Computed values

Crystal & Symmetry & Case & experiment & Theory & Average volume per atom [A^3/atom] \\
\hline
Ba₆AgP₂ & P3̄1m & - & - & DFT (r2SCAN) & 49 \\
K2CrCl4 & P4/mmm & - & - & r2SCAN+U+rVV10 & 29 \\
SrMg & C2/m & - & - & DFT (r2SCAN) & 37 \\
Fe₂Co₃ & I4/mmm & - & - & OFR2 & 11 \\
PdSe & P63/mmc & - & PdSe (P42/mbc): volume 19.50 Å³/atom (153 K, diffraction) & DFT (r2SCAN) & 18 \\
Ti₂Os₃Si & Cmmm & - & - & DFT-PBEsol & 14 \\
Cd2Zn4S2TeSe3 & Cm & -2% uniaxial strain along [001] & - & DFT-PBEsol & 24 \\
CoNi₂InSb & P6̄m2 & [11̄00] axis strained uniaxially by +0.75% & - & DFT-PBEsol & 15 \\
BaAgCuBr5 & C2/c & - & - & r2SCAN+rVV10 & 30 \\
Ba₂AlH₇ & C2/c & - & volume 14.09 Å³/atom (diffraction) & r2SCAN+rVV10 & 14 \\
Sc3Sb2Se & C2/m & - & - & DFT (r2SCAN) & 24 \\
SrCa₂Se₃ & Immm & - & - & r2SCAN+rVV10 & 27 \\
Mg2Cd3ZnO6 & P2/m & - & - & DFT-PBEsol & 12 \\
NaZnF3 & R3c & - & NaZnF3 (Pnma): volume 11.72 Å³/atom (293 K, diffraction) & DFT-PBEsol & 12 \\
La₅Si₃P & P6₃/mcm & - & - & DFT (r2SCAN) & 29 \\
ThTe₂ & P3̄m1 & - & - & r2SCAN+rVV10 & 40 \\
Tl₂HAsO₄ & P1 & - & - & DFT (r2SCAN) & 18 \\
CsCl-type RuAl & - & [111] axis strained uniaxially by -3% & unstrained RuAl (Pm-3m): volume 13.39 Å³/atom (diffraction) & rev-vdW-DF2 & 13 \\
AgCu₂Al₄ & R3̄m & at 8 gigapascals & - & DFT (r2SCAN) & 14 \\
Ir10BeZn9 & Cm & - & - & DFT (r2SCAN) & 14 \\
PaCu₅ & F4̄3m & - & - & DFT (r2SCAN) & 14 \\
ScTiNb & P4/nmm & - & - & DFT (r2SCAN) & 20 \\
Mg6Ni2Ga & Immm & - & - & DFT (r2SCAN) & 18 \\
ZnZrO₃ & R3c & - & - & DFT-PBEsol & 12 \\